First-principles data

According to r²SCAN, orthorhombic Sn3CaSr6N2 in Cmmm has a reflectance (450 nm) of 38 %, a reflectance (550 nm) of 39 %, a reflectance (633 nm) of 36 % and a reflectance (650 nm) of 36 %.

At the r²SCAN level, hexagonal GaZr3C2 in P63/mmc shows a magnetic moment of 0.00 μB per atom.

At the r²SCAN level, orthorhombic Ni2RuCoSi2 in Pmn21 shows a density of 8.050 g/cm³, a mean distance to the nearest neighbour of 2.311 Å, a lattice constant a of 3.683 Å, a lattice constant b of 5.374 Å, a lattice constant c of 6.952 Å and a mean distance from Co to its 13 nearest neighbours of 2.617 Å.

According to r²SCAN, rhombohedral AlY3O6 in R-3 (at 300 K) has a median free path (heat carriers) of 74 nm, a median speed (heat carriers) of 3.6 km/s and a median lifetime (heat carriers) of 17 ps.

As measured, LaSi (Pnma) has a volume of 25.16 Å³/atom (diffraction). At the HSE03 level, monoclinic LaSi (lanthanum monosilicide) in P21/m shows a volume of 25.7 Å³ per atom.

At the r²SCAN+D3(BJ)+SOC level, orthorhombic SnZn2Au3Sc3 in Amm2 shows a calculated band gap of 0.00 eV.

According to r²SCAN+rVV10, SrLaRh in P3m1 has a mean Bader charge (Sr) of 1.06 e, a mean Bader charge (La) of 0.77 e and a mean Bader charge (Rh) of -1.84 e.

At the r²SCAN level, orthorhombic Ti4Zr3As4 in Immm shows a states at the Fermi level of 0.54 per eV per atom.

According to r²SCAN, monoclinic ScY7O12 in C2/c (at 600 K) has a cubic forces at classical thermal displacements percent of harmonic of 20, a four phonon percent of heat carrying phonons scattering of 4 and a tunnelling percent of conductivity of 18.

At the r²SCAN level, MnRh2Se4 in Fd-3m (at 600 K) shows a median free path (heat carriers) of 61 nm, a median speed (heat carriers) of 2.2 km/s and a median lifetime (heat carriers) of 23 ps.

At the GGA-PBEsol level, tetragonal CoFeMn2 (100) in I-4m2 (5.2 Å film) (remark: doubtful) shows a mean distance to the nearest neighbour of 2.387 Å, a distance between the film's outermost nuclei of 3.770 Å and a shortest distance between two atoms of 2.365 Å.

According to GGA-PBEsol, Cu6Sn5 in C2/c has an elastic constant C33 of 148 GPa, an elastic constant C44 of 35.6 GPa and an elastic constant C66 of 41.7 GPa.

At the r²SCAN+rVV10 level, KHgCl3 in Pnma shows a density of 3.90 g/cm³, an energy above competing phases of 53 meV/atom and a cohesive energy of 2.53 eV/atom.

At the r²SCAN level, B2 cobalt aluminide (210) in Pm-3m shows a work function of 4.33 eV.

At the HSE06 level, triclinic Ga2Li10SeS7 in P-1 (middle pair) shows a shortest distance between the two Se atoms of 5.552 Å.

According to r²SCAN + SOC, positive charge carriers (holes) in tetragonal PtLa2BaO5 in P4/mbm has a Seebeck coefficient at 900 K (doping 1e+18 per cm³) of 795 μV/K, a Seebeck coefficient at 900 K (doping 1e+19 per cm³) of 597 μV/K, a Seebeck coefficient at 900 K (doping 1e+20 per cm³) of 399 μV/K and a Seebeck coefficient at 900 K (doping 1e+21 per cm³) of 201 μV/K.